{"compound": "MgZn3SeTe3", "space_group": "Pmm2", "system": "neutral Te vacancy (next to 4 Zn), 32-atom cell", "method": "PBEsol0", "calculated largest energy gap near the Fermi level [eV]": 2.843, "calculated HOMO-LUMO gap [eV]": 2.843}
{"compound": "Hf1 S8 Sn2 Zr1", "space_group": "C2/m, no. 12", "method": "HSE06 hybrid DFT", "calculated largest energy gap near the Fermi level [eV]": 1.197, "calculated HOMO-LUMO gap [eV]": 1.197}
{"compound": "Bi2 Ge1 Te4", "space_group": "R-3m, no. 166", "system": "Na_Ge defect, 1/4 substitution", "measured": "undoped Bi2 Ge1 Te4 (R-3m): band gap = 0.2 eV (0 K)", "method": "HSE06 hybrid DFT", "calculated largest energy gap near the Fermi level [eV]": 1.056, "calculated HOMO-LUMO gap [eV]": 0.000}
{"compound": "Ag1 F6 Sn1 Tl1", "space_group": "P312, no. 149", "system": "Tl_i⁰ defect, cell size N_atoms = 27", "method": "r2SCAN meta-GGA", "calculated largest energy gap near the Fermi level [eV]": 2.127, "calculated HOMO-LUMO gap [eV]": 0.552}
{"compound": "Br2 Cl4 K2 Mn1", "space_group": "I4/mmm, no. 139", "method": "evGW0@r²SCAN", "calculated largest energy gap near the Fermi level [eV]": 3.129, "calculated HOMO-LUMO gap [eV]": 3.129}
{"compound": "Mg2 O4 Si1", "space_group": "P-3m1, no. 164", "system": "Sn_Si defect, 1/6 substitution", "measured": "undoped Mg2 O4 Si1 (forsterite, olivine, Pnma): band gap = 8.8 eV (approximate)", "method": "r2SCAN meta-GGA", "calculated largest energy gap near the Fermi level [eV]": 4.440, "calculated HOMO-LUMO gap [eV]": 4.440}
{"compound": "O4 Sn1 Sr2", "space_group": "P4_2/ncm, no. 138", "system": "P_O defect (site 2 of 3), 1/16 substitution", "measured": "undoped O4 Sn1 Sr2 (Cmce): optical gap = 4.6 eV (roughly, at an unstated temperature, by optical absorption)", "method": "LC-ωPBE", "remark": "doubtful", "calculated largest energy gap near the Fermi level [eV]": 5.971}
{"compound": "Al1 Ga2 P3", "space_group": "Cm, no. 8", "system": "Vac_Ga⁰ defect (site 4 of 4), cell size N_atoms = 36", "method": "DD-r²SCANH", "remark": "doubtful: the moment doesn't fit the electron count, so bands are partly filled on this k-mesh", "calculated largest energy gap near the Fermi level [eV]": 1.286, "calculated HOMO-LUMO gap [eV]": 0.000, "net spin magnetisation per cell [Bohr magnetons]": 1.5, "largest single-site spin moment (m_max) [Bohr magnetons]": 0.308}
{"compound": "CuSiO3", "space_group": "Pmma", "system": "P substituting for Si, 25% P", "measured": "undoped CuSiO3 (dehydrated dioptase, R-3): band gap = 3.52 eV (powder, 300 K, UV-VIS reflectance)", "method": "HSE12s", "remark": "not the ground state; doubtful", "calculated largest energy gap near the Fermi level [eV]": 3.594}
{"compound": "WMo3S6Se2", "space_group": "Imm2", "system": "neutral S-on-Se antisite, 24-atom cell", "method": "HISS", "calculated largest energy gap near the Fermi level [eV]": 1.183, "calculated HOMO-LUMO gap [eV]": 1.183}
{"compound": "Cs2 Pd1 Se1 Te1", "space_group": "Cm, no. 8", "method": "HISS", "calculated largest energy gap near the Fermi level [eV]": 1.837, "calculated HOMO-LUMO gap [eV]": 1.837}
{"compound": "Cd1 Mg1 Se4 Zn2", "space_group": "Cm, no. 8", "system": "Sb_Se defect (next to 1 Cd, 1 Mg and 2 Zn), 1/16 substitution", "method": "RS-DDH", "remark": "doubtful", "calculated largest energy gap near the Fermi level [eV]": 1.037}
{"compound": "Cd1 Mg3 S2 Se2", "space_group": "Cmm2, no. 35", "method": "sX-LDA", "calculated largest energy gap near the Fermi level [eV]": 2.702, "calculated HOMO-LUMO gap [eV]": 2.702}
{"compound": "fergusonite LuNbO4", "space_group": "C2/c, no. 15", "system": "Pt_Lu defect, 1/4 substitution", "method": "GGA-PBEsol", "remark": "doubtful", "calculated largest energy gap near the Fermi level [eV]": 0.915}
{"compound": "InSbCl6", "space_group": "P312", "system": "neutral Cl vacancy, 24-atom cell", "method": "vdW-DF-C09", "calculated largest energy gap near the Fermi level [eV]": 1.135, "calculated HOMO-LUMO gap [eV]": 0.416}
{"compound": "Cd2 Hg1 S5 Zn2", "space_group": "Cm, no. 8", "method": "r²SCAN+D4", "calculated largest energy gap near the Fermi level [eV]": 1.387, "calculated HOMO-LUMO gap [eV]": 1.387}